| Compound | Symmetry | System | experiment | Functional | Remark | Formation energy [eV/atom] |
|---|---|---|---|---|---|---|
| Sc5Ga3 | P63/mcm | - | formation enthalpy -475 kJ/mol (by high-temperature direct synthesis calorimetry) | optB88-vdW | - | -0.54 |
| VPt5P | P4/mmm | - | - | r²SCAN | - | -0.53 |
| O₁₂Sc₂Se₄Sr | No. 2 | - | - | r²SCAN | - | -1.98 |
| ordered Mg₀.₅Cd₀.₅B₂ | No. 69 | - | - | GGA-PBEsol | - | 0.19 |
| P₂ScSe₆ | No. 146 | - | - | r2SCAN+rVV10 | - | -0.55 |
| Ga₃LaO₆ | No. 62 | - | - | r²SCAN | - | -2.46 |
| HfSe₆TaTi | No. 156 | - | - | optB88-vdW | doubtful: it includes the strain energy of another functional's geometry | -1.11 |
| Ta3Nb5N8 | P-6m2 | P-6m2 order with 6% unlike pairs | - | MACE-MPA-0 (machine-learned potential) | - | -1.09 |
| Be₂S₄SeZn₃ | No. 119 | - | - | r2SCAN-L | doubtful: it includes the strain energy of another functional's geometry | -0.96 |
| Cl₆Mn₂Sr | No. 162 | - | - | GGA-PBEsol | - | -1.55 |
| ordered Sr₀.₅Ca₀.₅ZnCl₄ | No. 82 | - | - | LDA | doubtful: it includes the strain energy of another functional's geometry | -1.99 |
| C₆H₈CdClO₃P | No. 15 | - | - | r2SCAN+rVV10 | - | -0.60 |
| In2UBr6 | P21/c | - | - | r2SCAN+U | - | -1.26 |
| BOTi₃ | No. 63 | - | - | r²SCAN | - | -1.53 |
| BaNbO₈P₂ | No. 164 | - | - | MACE-MPA-0 (machine-learned potential) | - | -2.72 |
| CoGe₂NiTi₂ | No. 26 | - | - | mBEEF | - | -0.69 |
| F₆InKRb₂ | No. 225 | - | - | r²SCAN | - | -2.98 |
| Li₃PSSe₃ | No. 8 | - | - | HSE | - | -0.91 |
| RbHf9N10 | P63/mmc | - | - | r²SCAN | - | -1.79 |
| BrCl₂Cs₄H | No. 10 | - | - | r2SCAN+rVV10 | - | -1.71 |
| Fe₂Pt₂RhRu | No. 99 | 2 + 2 superlattice | - | PET-OMat-S (machine-learned potential) | - | -0.06 |
| Cu₁₆In₇O₃₂Sb | No. 5 | - | - | r²SCAN | - | -1.09 |
| AlTi₂Zn | No. 123 | - | - | r²SCAN | - | -0.36 |
| FeP4 | C2221 | - | - | HSE | doubtful: it includes the strain energy of another functional's geometry | -0.26 |